{"formula": "anti-Ruddlesden-Popper Ca4Sb2O", "sg": "I4/mmm", "case": "Te on Sb's site", "xc": "HSE06", "(0/+) donor level above the valence band [eV]": 1.54, "(0/+) donor level below the conduction band [eV]": 0.00}
{"formula": "hexagonal N2PtTi3", "sg": "P6_3/mmc", "xc": "r2SCAN", "unscreened Drude plasma frequency ħω_p [eV]": 3.90, "minimum unscreened ħω_p over polarizations [eV]": 3.30, "energy of the lowest plasmon mode [eV]": 12.83, "plasmonic quality factor −ε_1/ε_2 at 633 nm": 0.35, "α_s (opaque sample) [%]": 37, "light transmittance τ_v of a 10 nm layer [%]": 25}
{"formula": "2H-molybdenum disulfide", "case": "Ti_Mo–V_S pair", "xc": "r2SCAN", "binding energy of the complex (positive means attraction) for Ti_Mo^{0} + V_S^{0} ⇌ (Ti_Mo-V_S)^{0} [eV]": 0.18, "binding energy of the complex (positive means attraction) for Ti_Mo^{-} + V_S^{0} ⇌ (Ti_Mo-V_S)^{-} [eV]": 0.23, "binding energy of the complex (positive means attraction) for Ti_Mo^{2-} + V_S^{0} ⇌ (Ti_Mo-V_S)^{2-} [eV]": 0.21}
{"formula": "Y2ScAg", "sg": "P4mm", "xc": "r2SCAN", "density of states at the Fermi level [per eV per atom]": 0.95}
{"formula": "CrB-type calcium monosilicide", "case": "V_Ca^{0}, Ca-rich regime", "xc": "r2SCAN", "unrelaxed formation energy E_f [eV]": 2.34}
{"formula": "cubic HfMgPd2", "sg": "Fm-3m", "xc": "PET-OMat-S (machine-learned potential)", "remark": "without LO-TO splitting", "top zone-centre optical mode [1/cm]": 254}
{"formula": "KLiGeF6", "sg": "P312", "xc": "r2SCAN", "low-frequency dielectric constant": 4.7}
{"formula": "monoclinic CdNp4O12", "sg": "C2/m", "xc": "r2SCAN+U", "average Cd Bader charge [e]": 1.35, "average Np Bader charge [e]": 2.85, "average O Bader charge [e]": -1.06}
{"formula": "monoclinic AmO6Sr2U", "sg": "P2_1/c", "xc": "r2SCAN+U", "electron effective mass along the b axis [m0]": 4.4, "electron effective mass at 11° from the normal to the bc plane [m0]": 5.6, "electron effective mass along a direction 11° from [001] [m0]": 9.7}
{"formula": "trigonal Be2Te3Zn", "sg": "P3m1", "case": "temperature: 300", "xc": "Boltzmann equation in PET-MAD, on a structure that the potential relaxed and DFT didn't", "ratio of coherences' conductivity κ_C to total lattice thermal conductivity at 300 K (Boltzmann equation, machine-learned force field) [%]": 0.72, "4-phonon scattering normalised by total scattering for heat-transporting modes at 300 K (phonon Boltzmann equation, MLFF) [%]": 11.8, "thermal-conductivity-weighted median phonon mean free path at 300 K from the BTE with a machine-learning interatomic potential [nm]": 249.8, "lattice thermal conductivity along the a axis at 300 K from the Boltzmann transport equation with a machine learning interatomic potential [W/m·K]": 25.04, "BTE-calculated LTC along the b axis at 300 K using a machine-learning force field (MLFF) [W/m·K]": 25.04, "lattice thermal conductivity κ_L in the c direction at 300 K from the phonon BTE with a machine learning interatomic potential [W/m·K]": 16.35}
{"formula": "MnPt7", "sg": "I4/mmm", "xc": "PBEsol", "average volume per atom [Å³/atom]": 14.8}
{"formula": "orthorhombic indium niobate", "sg": "Pnc2", "xc": "r2SCAN", "shear modulus G [GPa]": 64.8, "Young's modulus of elasticity [GPa]": 172, "lateral contraction ratio ν": 0.33, "ρ [g cm⁻³]": 6.19, "K [GPa]": 163, "universal anisotropy index (5G_V/G_R + K_V/K_R − 6)": 0.35, "experimental value": "InNbO4 (P2/c): bulk modulus = 179 GPa (powder, synchrotron X-ray diffraction under pressure)"}
{"formula": "Pm-3n V3Sb(110) on P4mm BaTiO3(110)", "xc": "r2SCAN+rVV10", "shortest nearest-neighbor distance across the interface [Å]": 1.85}
{"formula": "hexagonal MoSe2(0001) with a spinel ZnRh2O4(111) overlayer", "xc": "r2SCAN+rVV10 with HSE06 band edges", "VBM of ZnRh2O4 relative to MoSe2 [eV]": -0.604, "CBM of ZnRh2O4 relative to MoSe2 [eV]": 0.929}
{"formula": "monoclinic Pt2RhZn6", "sg": "C2/m", "xc": "r2SCAN", "product of resistivity and electron mean free path along the least favourable axis [×10⁻¹⁶ Ω m²]": 18.7}
{"formula": "RhPd3Sb8", "sg": "P2/m", "xc": "r2SCAN+rVV10", "bulk modulus [GPa]": 103}
{"formula": "rock-salt SrTe", "sg": "Fm-3m", "case": "interstitial Li", "xc": "r2SCAN+rVV10 with HSE06 band edges", "(0/+) donor level above the valence band [eV]": 2.40, "(0/+) donor level below the conduction band [eV]": 0.05}
{"formula": "Ba2GaSbO", "sg": "P21/m", "xc": "HSE06 + SOC", "thermoelectric power of the undoped crystal at 300 K [μV K⁻¹]": -324, "thermoelectric power of the undoped crystal at 600 K [μV K⁻¹]": -183, "thermoelectric power of the undoped crystal at 900 K [μV K⁻¹]": -131}
{"formula": "Cu2ZnGeTe2S2", "sg": "C2", "xc": "r2SCAN + SOC", "remark": "The undoped crystal's own electrons and holes change the coefficient by 10 μV/K or more up to 10¹⁹ per cm³ at 600 K and up to 10²⁰ at 900 K, and the second set's often at heavier doping and lower temperature too. Those values, of which some even have their sign reversed, hang on the gap, and on giving electrons and holes the same relaxation time. r2SCAN usually makes a gap too narrow. HSE06 gives these bands a gap of 0.93 eV", "intrinsic carrier concentration n_i at T = 300 K [cm^-3]": 1.4e+16, "intrinsic carrier concentration n_i at T = 600 K [cm^-3]": 1.5e+18, "intrinsic carrier concentration n_i at T = 900 K [cm^-3]": 1.1e+19}
{"formula": "junction between InGaAs (In content 62.5%) and InAlAs (In content 62.5%) on a (001) In0.5Al0.5As substrate", "xc": "HSE06 + SOC", "CBM of In0.625Al0.375As relative to In0.625Ga0.375As [eV]": 0.427, "VBM of In0.625Ga0.375As relative to In0.625Al0.375As [eV]": 0.185, "theoretical bandgap of In0.625Ga0.375As [eV]": 0.540, "theoretical bandgap of In0.625Al0.375As [eV]": 1.15}
{"formula": "FeF3", "sg": "Pm-3m", "xc": "GW (G0W0@r2SCAN)", "theoretical min. direct gap [eV]": 5.91, "theoretical band gap with SOC [eV]": 5.89, "Z_VBM": 0.73, "CBM quasiparticle weight Z": 0.66}
{"formula": "monoclinic Mg2N2Zn", "sg": "C2/m", "case": "T/K = 600", "xc": "r2SCAN", "phonon thermal conductivity along the a axis [W/m·K]": 4.1, "lattice thermal conductivity along [010] [W/m·K]": 4.5, "LTC along the c-axis [W/m·K]": 4.2}
{"formula": "triclinic C8H22MnSi2", "sg": "P-1", "xc": "r2SCAN+rVV10", "theoretical bandgap [eV]": 3.21}
{"formula": "Co7Sn", "sg": "Fm-3m", "xc": "LAK", "magnetic moment [μB per atom]": 1.50}